Laboratory data

composition, source, volume of the unit cell [Å³]
"LiCuO (I4/mmm, 24 atoms per cell, diffraction)", experimental, 276.1